Ca2NiP in Amm2 / DFT-r2SCAN / ΔE_hull: 125 meV atom⁻¹ / cohesive energy (E_coh): 3.81 eV/atom / density of states at the Fermi level: 0.62 per eV per atom / bare Sommerfeld coefficient: 5.80 mJ/(mol K²) / density: 3.25 g/cm³
La5GeBi2 in Pbam / r2SCAN+rVV10 / ΔE_hull: 22 meV atom⁻¹ / cohesive energy (E_coh): 4.76 eV/atom / density of states at the Fermi level: 0.91 per eV per atom / bare Sommerfeld coefficient: 17.12 mJ/(mol K²) / density: 7.44 g/cm³ / formation energy per atom including spin-orbit coupling: -0.959 eV/atom
LiCoBeSi in F-43m / r2SCAN, harmonic, at constant volume / r²SCAN-calculated harmonic lattice heat capacity C_v at 298 K: 78.8 J/(mol K)
PbAl2O(BO3)2 in R32 / r2SCAN, harmonic, at constant volume / r²SCAN-calculated harmonic lattice heat capacity C_v at 298 K: 187 J/(mol K)
Bi8Se9 in R-3m / r2SCAN+rVV10 / constant-volume heat capacity at 50 K: 235 J/(mol K) / constant-volume heat capacity at 100 K: 355 J/(mol K) / constant-volume heat capacity at 200 K: 405 J/(mol K) / constant-volume heat capacity at 298 K: 415 J/(mol K) / constant-volume heat capacity at 600 K: 422 J/(mol K) / constant-volume heat capacity at 1000 K: 423 J/(mol K)
Sr3V2O3S4 in P63 / DFT-r2SCAN / S_vib at 50 K: 36 J/(mol K) / S_vib at 100 K: 112 J/(mol K) / S_vib at 200 K: 245 J/(mol K) / S_vib at 298 K: 341 J/(mol K) / S_vib at 600 K: 533 J/(mol K) / S_vib at 1000 K: 680 J/(mol K)
Ta4Rh5 in I4/mmm / DFT-r2SCAN / ΔE_hull: 24 meV atom⁻¹ / cohesive energy (E_coh): 7.10 eV/atom / density of states at the Fermi level: 0.79 per eV per atom / bare Sommerfeld coefficient: 16.74 mJ/(mol K²) / density: 14.75 g/cm³ / formation energy per atom including spin-orbit coupling: -0.544 eV/atom
PdCuIn4 in P4/mmm / DFT-r2SCAN / ΔE_hull: 2 meV atom⁻¹ / cohesive energy (E_coh): 3.22 eV/atom / density of states at the Fermi level: 0.34 per eV per atom / bare Sommerfeld coefficient: 4.86 mJ/(mol K²) / density: 8.19 g/cm³
Nb2VIr in Ama2 / DFT-r2SCAN / ΔE_hull: 49 meV atom⁻¹ / cohesive energy (E_coh): 6.63 eV/atom / density of states at the Fermi level: 0.56 per eV per atom / bare Sommerfeld coefficient: 5.28 mJ/(mol K²) / density: 11.18 g/cm³ / formation energy per atom including spin-orbit coupling: -0.474 eV/atom
amorphous Ge30Te36Se34 / r2SCAN+rVV10 (remark: a learned potential made the glass) / vibrational entropy S_vib at room temperature: 5.24 k_B per atom / zero-point vibrational energy: 24.2 meV atom⁻¹
omega-Ti / PBEsol+DMFT / electronic specific heat coefficient: 2.273 mJ/(mol K²); vs experimental value: Ti (P63/mmc): Sommerfeld coefficient = 3.35 mJ/(mol K²) (normal state, low-temperature heat capacity)
MgZr4 in I4/m / DFT-r2SCAN / ΔE_hull: 66 meV atom⁻¹ / cohesive energy (E_coh): 4.84 eV/atom / density of states at the Fermi level: 0.98 per eV per atom / bare Sommerfeld coefficient: 11.55 mJ/(mol K²) / density: 5.64 g/cm³
melt-quenched amorphous PSeS (atomic ratio P:Se:S = 5:51:44) / r2SCAN+rVV10 (remark: a learned potential made the glass) / vibrational entropy S_vib at room temperature: 4.62 k_B per atom / zero-point vibrational energy: 34.3 meV atom⁻¹
La3Rh2Zn2Si4 in Immm / DFT-r2SCAN / ΔE_hull: 22 meV atom⁻¹ / cohesive energy (E_coh): 4.91 eV/atom / density of states at the Fermi level: 0.51 per eV per atom / bare Sommerfeld coefficient: 13.1 mJ/(mol K²) / density: 6.55 g/cm³
langasite-type Ba3Fe3TaSi2O14 / r2SCAN+U / constant-volume heat capacity at 50 K: 94 J/(mol K) / constant-volume heat capacity at 100 K: 207 J/(mol K) / constant-volume heat capacity at 200 K: 347 J/(mol K) / constant-volume heat capacity at 298 K: 428 J/(mol K) / constant-volume heat capacity at 600 K: 522 J/(mol K) / constant-volume heat capacity at 1000 K: 554 J/(mol K)
α-V2O5 in Pmmn / r2SCAN+rVV10, harmonic / highest lattice vibrational frequency from the r2SCAN meta-GGA: 1106 cm-1 / r2SCAN phonon entropy S_ph(298 K): 124.6 J/(mol K) / r2SCAN most negative phonon frequency (0 if no imaginary modes): 0 cm-1 / harmonic volumetric heat capacity at 298 K (dispersion-corrected r2SCAN): 2.380 MJ/(m³·K); vs experimental value: standard entropy = 131 J/(mol K) (298.15 K, evaluated compilation)